DFT results

wurtzite InN; DFT (PBEsol); polycrystalline shear modulus in the Voigt-Reuss-Hill approximation: 53.99 GPa; Hill Young's modulus E_H: 142.9 GPa; elastic modulus C11: 214.3 GPa; elastic modulus C12: 106.3 GPa; elastic modulus C13: 88.16 GPa; elastic modulus C33: 222.1 GPa; vs observed: C12 = 104 GPa (wurtzite, 300 K); InN (P63mc): C11 = 225 GPa (film, grazing-incidence inelastic x-ray scattering), C13 = 108 GPa (film, grazing-incidence inelastic x-ray scattering), C33 = 265 GPa (film, grazing-incidence inelastic x-ray scattering)
Heusler ScPd₂Al; PET-OMAD-S (machine-learned potential); polycrystalline shear modulus in the Voigt-Reuss-Hill approximation: 34.75 GPa; Hill Young's modulus E_H: 95.90 GPa; elastic modulus C11: 162.4 GPa; elastic modulus C12: 118.2 GPa; elastic modulus C44: 47.08 GPa; Voigt-Reuss-Hill Poisson ratio ν_VRH: 0.380
tetragonal HfSiO₄ (I4₁/amd, tetragonal), at 12 GPa; PET-OMAD-S (machine-learned potential); polycrystalline shear modulus in the Voigt-Reuss-Hill approximation: 115.9 GPa; Hill Young's modulus E_H: 305.7 GPa; elastic modulus C11: 523.4 GPa; elastic modulus C12: 104.5 GPa; elastic modulus C13: 186.8 GPa; elastic modulus C33: 536.8 GPa; vs observed: HfSiO4 (I41/amd) at ambient pressure: Young's modulus = 297 GPa (powder, nanoindentation)
trigonal ordered Cd₀.₅Zn₀.₅S₀.₅Se₀.₅ (P3m1, trigonal); DFT (PBEsol); polycrystalline shear modulus in the Voigt-Reuss-Hill approximation: 21.01 GPa; Hill Young's modulus E_H: 56.47 GPa; elastic modulus C11: 84.65 GPa; elastic modulus C12: 45.77 GPa; elastic modulus C13: 41.92 GPa
tetragonal ordered Ga₀.₅Al₀.₅Sb (P-4m2, tetragonal); DFT (PBEsol); polycrystalline shear modulus in the Voigt-Reuss-Hill approximation: 30.19 GPa; Hill Young's modulus E_H: 76.11 GPa; elastic modulus C11: 98.59 GPa; elastic modulus C12: 21.32 GPa; elastic modulus C13: 38.79 GPa
trigonal ordered Sn₀.₀₆₂₅Ge₀.₅₆₂₅Si₀.₃₇₅ (P3m1, trigonal); GFN1-xTB (tight binding); polycrystalline shear modulus in the Voigt-Reuss-Hill approximation: 31.40 GPa; Hill Young's modulus E_H: 82.33 GPa; elastic modulus C11: 115.6 GPa; elastic modulus C12: 58.32 GPa; elastic modulus C13: 41.44 GPa; elastic modulus C33: 140.3 GPa
rutile MgF2 (P42/mnm); DFT (PBEsol); polycrystalline shear modulus in the Voigt-Reuss-Hill approximation: 51.94 GPa; Hill Young's modulus E_H: 133.1 GPa; elastic modulus C11: 137.2 GPa; elastic modulus C12: 91.58 GPa; elastic modulus C13: 64.31 GPa; vs observed: shear modulus = 53.9 GPa, Young's modulus = 137 GPa, C11 = 140.8 GPa (single crystal, 300 K), C12 = 88 GPa (single crystal), C13 = 61.5 GPa (tetragonal, single crystal, 298 K)
rhombohedral ZnSiN₂ (R-3m, rhombohedral), -2% biaxial strain in the (11-20) plane; DFT (PBEsol); polycrystalline shear modulus in the Voigt-Reuss-Hill approximation: 150.8 GPa; Hill Young's modulus E_H: 385.4 GPa; E_strain: 13.73 meV per atom; average in-plane stress (tensile positive): -12.54 GPa; Voigt-Reuss-Hill Poisson ratio ν_VRH: 0.278
rhombohedral Al4C3 (R-3m), +0.5% biaxial strain in the (0001) plane; DFT (PBEsol); polycrystalline shear modulus in the Voigt-Reuss-Hill approximation: 112.7 GPa; Hill Young's modulus E_H: 273.8 GPa; elastic modulus C11: 318.6 GPa; elastic modulus C12: 112.9 GPa; elastic modulus C13: 52.71 GPa
AgIr3 (Pm-3m); PET-OMAD-S (machine-learned potential); polycrystalline shear modulus in the Voigt-Reuss-Hill approximation: 113.7 GPa; Hill Young's modulus E_H: 299.4 GPa; highest Γ-point phonon frequency of the simulation cell: 209.8 1/cm; ΔH_mix from the Fm-3m end members Ir and Ag: 465.8 meV per atom; Voigt-Reuss-Hill Poisson ratio ν_VRH: 0.317; polycrystalline longitudinal elastic wave velocity v_l: 4.674 km s⁻¹
fergusonite LaNbO4 (C2/c), at 4 GPa; PET-OMAD-S (machine-learned potential); polycrystalline shear modulus in the Voigt-Reuss-Hill approximation: 38.11 GPa; Hill Young's modulus E_H: 103.0 GPa; Voigt-Reuss-Hill Poisson ratio ν_VRH: 0.351; polycrystalline longitudinal elastic wave velocity v_l: 5.232 km s⁻¹; polycrystalline transverse sound velocity: 2.503 km s⁻¹; θ_D^el: 352.3 K
graphite (C) (P6₃/mmc, hexagonal); rev-vdW-DF2; polycrystalline shear modulus in the Voigt-Reuss-Hill approximation: 114.2 GPa; Hill Young's modulus E_H: 276.7 GPa; elastic modulus C11: 1058 GPa; elastic modulus C12: 192.1 GPa; elastic modulus C13: -4.62 GPa; elastic modulus C33: 42.27 GPa; vs observed: shear modulus = 9.7 GPa (graphite, polycrystal, 298 K, isotropic graphite, extrapolated to zero porosity), Young's modulus = 1000 GPa (graphite, single crystal, whisker, tensile modulus along whisker axis), C11 = 1060 GPa (graphite, single crystal, 293 K), C12 = 180 GPa (graphite (hexagonal), single crystal), C13 = 15 GPa (graphite, 298 K, highly ordered pyrolytic graphite, in air), C33 = 36.5 GPa (graphite, single crystal, 293 K)